Calculated properties

formula	space group	case	experiment	method	remark	formation energy [eV per atom]
ScPd6Sn	P4/mmm	-	-	DFT (r2SCAN)	-	-0.7
Cu1 Pd2 Y2	C2/m	-	-	DFT (r2SCAN)	-	-0.7
Ba1 Na2 O4 Sn1	I-42m	-	-	MACE-MPA-0+D3(BJ) (machine-learned potential)	-	-2.1
Nb1 Se3	P2_1/m	-	-	revPBE	it relaxed far from the starting structure	-0.6
Ru1 W7	C2/m	-	-	r²SCAN+SOC	-	0.1
LaNb7O12	P21/c	-	-	DFT (r2SCAN)	-	-2.8
ScPdPtZn	F-43m	-	-	DFT (LDA)	-	-0.9
Cu2TiO3	Pmmn	-	-	r²SCAN+U+rVV10	-	-1.8
Br9 Ca1 Cs3 Ge2	P-3m1	-	-	r²SCAN+rVV10	-	-1.6
B5 Y2	P2_1/c	-	-	DFT (r2SCAN)	-	-0.7
In1 Se1	I4/mmm	-	In1 Se1 (phase not stated): formation enthalpy -28.2 kcal/mol (298 K, combustion calorimetry)	RPA@r²SCAN	doubtful: it includes the strain energy of another functional's geometry	-0.6
Co1 P2 Sc6	P-62m	-	-	DFT (r2SCAN)	-	-0.8
O8 W3	C2/m	-	O8 W3 (phase not stated): formation enthalpy -2232.2 kJ/mol, or -2.1032 eV/atom (298 K)	r²SCAN+U	-	-2.1
Ca2 O4 Si1	C2/c	-	Ca2 O4 Si1 (β, P21/c): formation enthalpy -551.5 kcal/mol (298 K)	DFT (r2SCAN)	-	-3.3
TiPd5Ge	P4/mmm	-	-	DFT (r2SCAN)	-	-0.6
C2 Nb4 Sn1 Zn1	P-6m2	-	-	rev-vdW-DF2	doubtful: it includes the strain energy of another functional's geometry	-0.4
Ge1 In2 Mg1 N4	I-42m	-	-	DFT (r2SCAN)	-	-0.4
La1 P1 Te1 Y1	R3m	-	-	r²SCAN+rVV10	-	-1.8
Li7 Ni1	Fm-3m	-	-	OFR2	-	0.1
Al1 Co1 Ni1 Si2	P2/c	(2,2) superlattice	-	SevenNet-l3i5 (machine-learned potential)	-	-0.5
Ga1 Pt3 Sr4	Pmm2	-	-	DFT (r2SCAN)	-	-0.8
H3 O4 P1	P2_1/c	-	formation enthalpy -1280 kJ/mol (298 K, thermochemical tables)	DFT (r2SCAN)	-	-1.6
Cu4 In1 Nb1	F-43m	-	-	r²SCAN-L	doubtful: a missing or small moment may come from starting with too little spin, or none	0.1
C14H8CuN6O2	P-1	-	-	r²SCAN+rVV10	-	0.1
Ag1 Fe1 Pt6	P4/mmm	-	-	SevenNet-l3i5 (machine-learned potential)	-	0.0
γ-tungsten oxide (W18O49)	-	-	formation enthalpy -13800 kJ/mol (monoclinic)	vdW-DF-cx	-	-2.2
B2 La1	P6/mmm	-	-	DFT (r2SCAN)	-	-0.3
Al1 Co2 Y1 Zr1	Imm2	-	-	TM	doubtful: it includes the strain energy of another functional's geometry	-0.3
B2 TiFe	-	-	formation enthalpy -45 kJ/mol, or -0.2332 eV/atom (298 K, solution calorimetry in liquid Al)	revTPSS	-	-0.4
Cu1 Ge1 O3	P-1	-	-	r²SCAN+U	-	-1.4
C1 Cl3 F1	Pbca	-	-	r²SCAN+rVV10	-	-0.7
Co3 Rh3 Ru2	P2/m	-	-	DFT (PBEsol)	-	0.1